DFT results

Calculations on SC16 GaAs [Pa-3] with r²SCAN yield a volume of 21.1 Å³/atom. When GaAs (F-43m) is measured, the volume is 22.59 Å³/atom (diffraction). Calculations on LiAcOsH6 [#187] with HSE yield a calculated band gap of 0.90 eV.